DFT-PBE predicts that Cs3CoBr5 (space group I4/mcm, #140) has a volumetric mass density of 3.80 g cm⁻³, an energy relative to competing phases of 1 meV per atom and an energy of cohesion of 2.93 eV atom⁻¹.

PET-OMat-S (machine-learned potential) predicts that Ti2NbCo2Al3 (space group Pmm2, #25) has a softest optical mode frequency at q = 0 (negative if unstable) of 144.9 cm-1.

DFT-r2SCAN gives Li2NbSbO6 (space group P-1, #2) an energy relative to competing phases of 32 meV per atom.

DFT-r2SCAN gives CsInF4 (space group P4/mmm, #123) a total magnetic moment per atom of 0.0 μB per atom.

DFT-PBE predicts that ordered Sc0.5Ga0.5N (space group P3m1, #156) has an electron band mass of 0.21 m_e.

DFT-r2SCAN predicts that Lu2MnPt2 (space group P4/mbm, #127) has a theoretical band-gap energy of 0.0 eV.

PBE+D4 predicts that NaS4I (space group I41/amd, #141) has a mean atomic volume of 28 Å³ per atom.

DFT-HSE06 gives Sc2O2S (space group P63/mmc) a mean atomic volume of 13 Å³ per atom. Experimentally, it has a volume of 13.43 Å³/atom (diffraction).

DFT-r2SCAN predicts that Ba2AsCl (space group R-3m) has an electron band mass of 0.47 m_e.

DFT-PBEsol predicts that TaMo3 (space group P4/mmm, #123) has a bulk resistivity at room temperature of 4 micro-ohm cm.

r2SCAN+rVV10 predicts that U2AsSe (space group C2/c) has an energy released on reaction with ice of 3.87 eV per molecule.

DFT-HSE06 gives Be2C (space group Fm-3m, #225) a theoretical band-gap energy of 1.9 eV.

DFT-HSE06 gives AgNbI6 (space group C2221) a theoretical lowest direct bandgap of 1.09 eV.

DFT-PBEsol predicts that the (010) surface of Li3AlGa2S3Se3 (space group Cm) (5.5 Å film) has a surface electron affinity χ of 3.5 eV.

DFT-r2SCAN gives UIrSn (space group P-62m) a volumetric mass density of 14.16 g cm⁻³, an energy relative to competing phases of -112 meV per atom, an energy of cohesion of 5.95 eV atom⁻¹ and a N(E_F) of 0.77 per eV per atom.

GLLB-SC gives scheelite-type PbWO4 a theoretical GLLB-SC direct–fundamental gap difference of 0.12 eV.

DFT-PBEsol gives Al2ScInN4 (space group P4mm, #99) (remark: doubtful) a hole eff. mass (directional harmonic avg.) of 0.542 m_e.

r2SCANh predicts that LaLu3O6 (space group R3, #146) has a formation enthalpy of -3.8 eV atom⁻¹.

r2SCAN linear response predicts that MnVTe2 (space group R-3m, #166) (transition: Néel) has a Weiss temperature from linear-response exchange parameters of 137 K, an energy width of the spin-wave dispersion from a linear-response (LR) calculation of 80 meV and a spin-wave velocity v_sw from linear-response theory of 8.6 km/s.

DFT-r2SCAN gives Na2Cu2TeO6 (space group C2/m, #12) a volumetric mass density of 4.88 g cm⁻³, an energy relative to competing phases of -8 meV per atom and an energy of cohesion of 3.94 eV atom⁻¹.

r2SCANh predicts that Ba2TaSbO6 (space group R3) has a formation enthalpy of -2.7 eV atom⁻¹.

DFT (LDA) gives a nanosheet of MoReS4 (space group Cm, #8) (2 layers thick) a cleaving energy of 0.4 J/m^2.

DFT-PBEsol gives hcp Ti a unit cell dimension a of 2.901 Å, a c of 4.590 Å, a volumetric mass density of 4.752 g cm⁻³ and a mean nearest-neighbor separation of 2.841 Å. When Ti (P63/mmc) is measured, a = 2.95, c = 4.683 Å (α, hcp, commercially pure) and the density is 4.5 g/cm³ (wire).

DFT-PBEsol gives Sr2ScTaO6 (space group C2/c) a theoretical smallest valence-to-conduction band gap at the same k-point of 3.468 eV.